When CuY (Pm-3m) is measured, the C44 is 32.3 GPa (300 K, experiment quoted from Morris et al. 2004) and the Poisson's ratio is 0.3 (from measured elastic constants). We ran r2SCAN on cubic CuY [Pm-3m] and found that its elastic stiffness c44 is 37.19 GPa, its direction-averaged ω_p is 5.356 eV, its direction-averaged ρλ is 11.28 10⁻¹⁶ Ω m², its Poisson's ratio (Hill) is 0.286, its polycrystalline longitudinal elastic wave velocity v_l is 4.521 km s⁻¹ and its aggregate shear-wave velocity V_S is 2.474 km s⁻¹.
We ran r2SCAN on cubic MoSiW [F-43m] and found that its volume per atom is 17.6 A^3/atom.
When filled skutterudite Os4Sb12Sr is calculated with a learned potential, at 300 K with vibrations, on a structure that the potential relaxed and DFT didn't, the volume at 300 K from a machine-learned potential including vibrational effects is 24.00 A^3/atom.
We ran PET-OMat-S+D3(BJ) (machine-learned potential) on trigonal Al3As2P [P3m1] and found that its elastic stiffness c44 is 36.17 GPa, its Poisson's ratio (Hill) is 0.274, its empirically estimated Vickers hardness is 6.227 GPa, its polycrystalline longitudinal elastic wave velocity v_l is 6.330 km s⁻¹, its aggregate shear-wave velocity V_S is 3.530 km s⁻¹ and its θ_D from elastic constants is 418.3 K.
When orthorhombic F4MgNa2 [Pbam] is calculated with r²SCAN+rVV10, harmonic, the lowest Γ-point optical phonon frequency (r2SCAN, negative if imaginary) is 100 cm-1, the frequency of the top phonon branch at Γ at the r2SCAN level, ignoring LO-TO splitting is 562 cm-1, the r2SCAN frequency of the softest cell-doubling mode (imaginary shown as negative) is 62 cm-1, the softest unstable phonon frequency calculated with the r2SCAN functional (negative, or 0 if there is none) is 0 cm-1, the maximum phonon frequency (r2SCAN) is 584 cm-1 and the first moment of the normalized r2SCAN phonon density of states is 276 cm-1.
When orthorhombic CuSi2Y [Cmcm] is calculated with r2SCAN, the computed VBM–CBM gap is 0.00 eV.
When trigonal CuMgP2Sc [P3m1] is calculated with r2SCAN, the magnetic moment per atom is 0.00 μ_B/atom.
When triclinic Co2O5P [P-1] is calculated with r²SCAN+U, the D_calc is 4.60 g/cc and the formation energy with respect to competing phases is 34 meV/atom.
When orthorhombic N2OSi2 [Cmc2_1] is calculated with r²SCAN+rVV10, the highest zone-centre vibrational wavenumber excluding the longitudinal-optical (LO) shift is 1081 cm-1, the frequency of the most intense Raman mode in the 120–400 cm⁻¹ range is 191 cm-1, the differential Raman cross-section per unit volume of the most intense peak between 120 and 400 cm⁻¹ is 75.3 10⁻⁹ per cm and steradian, the total Raman efficiency S_tot in the 120–400 cm⁻¹ window without LO lines is 86.3 10⁻⁹ per cm and steradian and the integrated intensity of the strongest Raman peak between 120 and 400 cm⁻¹ relative to the whole spectrum is 77 %.
When hexagonal Rh5Y [P6/mmm] is calculated with r²SCAN+rVV10, the heat of formation is -0.30 eV atom⁻¹.
We ran LDA on an O-on-N substitution (O_N) in rhombohedral GaN2Sc [R-3m] (substituted fraction x = 1/14) and found that its cell parameter a is 3.072 angstrom, its length of lattice vector c is 14.74 angstrom, its ⟨d⟩ from the doped site to its 6 NNs is 2.221 angstrom and its relative change in volume per atom is 0.012 %.
In experiments on BrIn (Cmcm), the smallest direct gap is 2.33 eV (2 K, polarised reflection). When cubic BrIn [Pm-3m] is calculated with HSE06, the computed min. direct gap is 1.40 eV.